Calculated properties

| Compound | Space group | System | Theory | Remark | Calculated bandgap energy [eV] | experimental value |
|---|---|---|---|---|---|---|
| Ag1 Sb1 Te1 | C2/m | - | HSE06 | - | 0.00 | - |
| As1 O5 Sb1 | P2_12_12_1 | - | HSE06 | - | 3.97 | - |
| Co3 Ga2 V1 | Cmmm | - | LDA | - | 0.00 | - |
| Cs2ZnTe2 | Ibam | - | HSE06 | - | 3.03 | - |
| Ba2Pd5Ge4 | Cmce | - | r²SCAN | - | 0.00 | - |
| Mg2 Mo1 O6 W1 | P2_1/c | - | HSE06 | - | 1.39 | - |
| Cs2Mn4Se3S | Amm2 | - | PBEsol | not the ground state | 0.00 | - |
| CuHg2AlSe3S | Cm | - | HSE06 | - | 1.02 | - |
| trigonal elemental selenium | - | (0001)-plane biaxial strain: +4.5% | r2SCAN+D3(BJ) | - | 1.42 | unstrained Se (hexagonal selenium, P3121): band gap = 1.8 eV (quoted experimental value) |
| Nb5Ni | Cmmm | - | HSE06 | - | 0.00 | - |
| Fe1 Mn4 | I4/m | - | r²SCAN | not the ground state; doubtful | 0.00 | - |
| CoPd5As | P4/mmm | - | HSE06 | - | 0.00 | - |